DFT results

compound	space group	case	method	result	measured
orthorhombic perovskite lanthanum scandate	-	-0.8% biaxial strain in the (001) plane	DFT (PBEsol)	lowest zone-centre optic mode frequency (negative when imaginary) 90.28 cm^-1; mean clamped-ion dielectric constant 5.090; static refractive index n(0) averaged over directions 2.256	LaScO3 (Pnma): refractive index = 2.15 (film, ellipsometry at 400 nm)
C11b Cr2Al	-	+1% uniaxial strain along [100]	DFT-LDA	lowest zone-centre optic mode frequency (negative when imaginary) 231.9 cm^-1	-
Cd2 Hg2 Se5 Zn1	Imm2	-	Stillinger-Weber (force field)	lowest zone-centre optic mode frequency (negative when imaginary) 40.57 cm^-1	-
GaO	Immm	at 2 GPa	r2SCAN meta-GGA	lowest zone-centre optic mode frequency (negative when imaginary) 159.8 cm^-1; mean phonon thermal conductivity κph at a temperature of 300 K 18.46 W/mK; isotopically pure lattice thermal conductivity κ_pure at 300 K, averaged over x, y and z 18.61 W/mK	-
Au1 O5 P1 Zr1	C2/c	-	SevenNet-l3i5 (machine-learned potential)	lowest zone-centre optic mode frequency (negative when imaginary) -102.6 cm^-1	-
orthorhombic cesium lead tribromide	-	-0.8% uniaxial strain along [010]	DFT (PBEsol)	lowest zone-centre optic mode frequency (negative when imaginary) 18.66 cm^-1; mean clamped-ion dielectric constant 4.092; static refractive index n(0) averaged over directions 2.023	-
Mo2P3	C2/m	-	PET-OMat-S (machine-learned potential)	lowest zone-centre optic mode frequency (negative when imaginary) 116.0 cm^-1	-
C6 Hf1 Si5	R3	+3% biaxial strain in the (0001) plane	r2SCAN meta-GGA	lowest zone-centre optic mode frequency (negative when imaginary) 123.3 cm^-1; mean clamped-ion dielectric constant 8.027; static refractive index n(0) averaged over directions 2.833; ne − no 0.051	-
HfSiO4	I41/amd	+2% biaxial strain in the (110) plane	SevenNet-l3i5 (machine-learned potential)	lowest zone-centre optic mode frequency (negative when imaginary) 127.8 cm^-1	-
Ca1 La1 O6 Ta1 Zn1	Cm	-	r2SCAN meta-GGA	lowest zone-centre optic mode frequency (negative when imaginary) 65.28 cm^-1; mean clamped-ion dielectric constant 4.476; static refractive index n(0) averaged over directions 2.116	-
Cu1 Hf3 N4	Pm-3m	-	DFT (PBEsol)	lowest zone-centre optic mode frequency (negative when imaginary) 92.28 cm^-1; electron-phonon interaction constant lambda 0.398; electron mean free path at 300 K 7.252 nm	-
Ag2 Au1 F6 K3	C2/m	-	HISS+SOC	lowest zone-centre optic mode frequency (negative when imaginary) 19.28 cm^-1	-
Hg3 Te4 Zn1	Pm	-2.4% uniaxial strain along [100]	PET-MAD-S 1.6+D3(BJ) (machine-learned potential)	lowest zone-centre optic mode frequency (negative when imaginary) 16.80 cm^-1	-
LiCd2InTe4	I-42m	-	DFT (PBEsol)	lowest zone-centre optic mode frequency (negative when imaginary) 36.86 cm^-1	-
B2 Co3 Sc1	P6/mmm	+3% uniaxial strain along [11-20], other dimensions held	HSE06 hybrid DFT	lowest zone-centre optic mode frequency (negative when imaginary) 140.0 cm^-1	-
CoIr3Sb4Se4	R3	on the lattice of CoIr3Sb4Te4	SevenNet-0 (machine-learned potential)	lowest zone-centre optic mode frequency (negative when imaginary) 57.20 cm^-1	-
Bi1 O6 Pb2 Sc1	Fm-3m	-	SevenNet-0 (machine-learned potential)	lowest zone-centre optic mode frequency (negative when imaginary) -190.8 cm^-1	-
O8 Ru1 Sb2 Ti1	Amm2	-	SevenNet-0 (machine-learned potential)	lowest zone-centre optic mode frequency (negative when imaginary) -44.66 cm^-1	-
Hg1 Mg3 S2 Te2	P3m1	-	MACE-MPA-0 (machine-learned potential)	lowest zone-centre optic mode frequency (negative when imaginary) 27.28 cm^-1	-
chalcopyrite beryllium silicon nitride	-	-	r2SCAN meta-GGA	lowest zone-centre optic mode frequency (negative when imaginary) 456.9 cm^-1	-
Pb6 S1 Se5	C2/m	-0.5% biaxial strain in the (100) plane	DFT (PBEsol)	lowest zone-centre optic mode frequency (negative when imaginary) 42.58 cm^-1	-
Ag2 Ba1 Nb1 S4	I222	-	DFT (PBEsol)	lowest zone-centre optic mode frequency (negative when imaginary) -40.35 cm^-1	-
Hg1 P2	P63/mmc	at 2 GPa	rVV10	lowest zone-centre optic mode frequency (negative when imaginary) 17.14 cm^-1	-
Zr3Rh2PdAl3	P-62m	-	DFT (PBEsol)	lowest zone-centre optic mode frequency (negative when imaginary) 113.5 cm^-1	-
PdTe5	P2/m	-	HSE06 hybrid DFT	lowest zone-centre optic mode frequency (negative when imaginary) 43.71 cm^-1	-
As2 Ba1 Ir2	I4/mmm	-	PET-MAD-S 1.6 (machine-learned potential)	lowest zone-centre optic mode frequency (negative when imaginary) 74.25 cm^-1	-
Ca2PtGaO6	R-3	at 8 GPa	MACE-MPA-0 (machine-learned potential)	lowest zone-centre optic mode frequency (negative when imaginary) -53.86 cm^-1	-
Ge2 Ti1 Zr1	P2/m	-	HSE06 hybrid DFT	lowest zone-centre optic mode frequency (negative when imaginary) 99.25 cm^-1	-
magnesium boron nitride	P63/mmc	-1.5% uniaxial strain along [1-100]	DFT (PBEsol)	lowest zone-centre optic mode frequency (negative when imaginary) 47.23 cm^-1	-
Ac1 Li2 Na1 P2	P-3m1	-3% biaxial strain in the (0001) plane	DFT (PBEsol)	lowest zone-centre optic mode frequency (negative when imaginary) 107.1 cm^-1	-
YIn2Ga2N5	Imm2	-	DFT (PBEsol)	lowest zone-centre optic mode frequency (negative when imaginary) 67.25 cm^-1	-
Sr2PdAg	R3m	-	r2SCAN meta-GGA	lowest zone-centre optic mode frequency (negative when imaginary) 65.02 cm^-1	-